Calculated properties

Within PBEsol+DMFT, cubic Laves phase YCo<sub>2</sub> (space group No. 227) is found to have an electronic specific heat coefficient of 11.886 mJ/(mol K²). Measurements on it find a Sommerfeld coefficient of 36.3 mJ/(mol K²).

Within PBEsol+DMFT, Al1 Ni1 O3 (space group No. 161) is found to have an electronic specific heat coefficient of 15.970 mJ/(mol K²).

Within PBEsol+DMFT, As2 Fe1 Rh1 Sr1 (space group No. 22) (I-4m2-ordered) is found to have an electronic specific heat coefficient of 8.680 mJ/(mol K²).

Hf1 Nb2 Sn2 Zr1 (space group No. 107) was studied in PBEsol+DMFT, where its electronic specific heat coefficient equals 8.886 mJ/(mol K²).